Formula; Space group; Case; measured; Theory; Volume per atom [Å3/atom]
Sr2MgGa7; P-4m2; -; -; PET-OMat-S (machine-learned potential); 22.3
CClN; I4mm; P = 3 GPa; CClN (Pmmn) at ambient pressure: volume 21.63 Å³/atom (diffraction); SevenNet-0+D3(BJ) (machine-learned potential); 17.1
LaScCu₂O₄; C2/m; -; -; MACE-MPA-0 (machine-learned potential); 15.8
Rb₂K₂ZrPo₄; P4/nmm; -; -; r²SCAN; 41.6